Simulation summary

- Ge5Si2Sr4 (space group #10): r2SCAN states at the Fermi level 0.44 per eV per atom
- Ag2HgS4Si (space group #31): r2SCAN + spin-orbit coupling (remark: The undoped crystal's own electrons and holes change the coefficient by 10 μV/K or more up to 10¹⁸ per cm³ at 900 K, and the second set's often at heavier doping and lower temperature too. Those values hang on the gap, and on giving electrons and holes the same relaxation time. r2SCAN usually makes a gap too narrow. HSE06 gives these bands a gap of 1.65 eV) undoped conductivity over relaxation time (600 K) 0.00045 ×10¹⁸ per Ω m s, undoped conductivity over relaxation time (900 K) 0.017 ×10¹⁸ per Ω m s
- Cu4InGa (space group F-43m): r2SCAN mean Bader charge (Cu) -0.18 e, mean Bader charge (In) 0.50 e, mean Bader charge (Ga) 0.21 e
- H6Rb2Sn (space group #225): r2SCAN density 3.145 g/cm³, mean distance to the nearest neighbour 2.129 Å, lattice constant a 8.548 Å, mean distance from the Rb site to its 12 nearest neighbours 3.034 Å
- wurtzite CdS, at a pressure of 3 GPa: r2SCAN volume 24.4 Å³/atom; vs observed: CdS (P63mc) at ambient pressure: volume 25.12 Å³/atom (diffraction)
- AgGeF6 (space group P-1), at 300 K: r2SCAN lattice thermal conductivity within one 100 nm grain (a) 2.8 W/(m K), lattice thermal conductivity within one 100 nm grain (b) 2.2 W/(m K), lattice thermal conductivity within one 100 nm grain (c) 3.4 W/(m K)
- HgPdSe2 (space group #12): r2SCAN+rVV10 electrons per atom (filled shells, Hg 5d) 9.9, band centre from the valence band top (filled shells, Hg 5d) -6.87 eV, electrons per atom (filled shells, Pd 4d) 9.0, band centre from the valence band top (filled shells, Pd 4d) -2.26 eV, electrons per atom (filled shells, Se 4p) 4.6, band centre from the valence band top (filled shells, Se 4p) -2.86 eV
- Pt3Rh4W2 (space group #12): r2SCAN field gradient Vzz (W) 5.78 ×10²¹ V/m², field gradient's asymmetry (W) 0.34
- NSi3Ti5 (space group #193), (11-22) surface plane: r2SCAN work function 3.80 eV
- Ca5S6Sr (space group #12), temperature: 300 K: r2SCAN cubic forces at classical thermal displacements percent of harmonic 17, four phonon percent of heat carrying phonons scattering 11
- Ca2FeO8Ta2 (space group #15): r2SCAN+U electron density of states mass 4.5 m_e, effective density of conduction states at 300 K 2.4e+20 per cm³, distance to the next conduction band of its spin 0.00 eV, distance to the conduction bottom of the other spin 0.22 eV, hole mass 37 m_e, hole density of states mass 11 m_e
- YAgSn2S4 (space group P2/m), +2% uniaxial strain along [001]: PBEsol lowest optical phonon at the zone centre (negative if imaginary) -35.09 cm⁻¹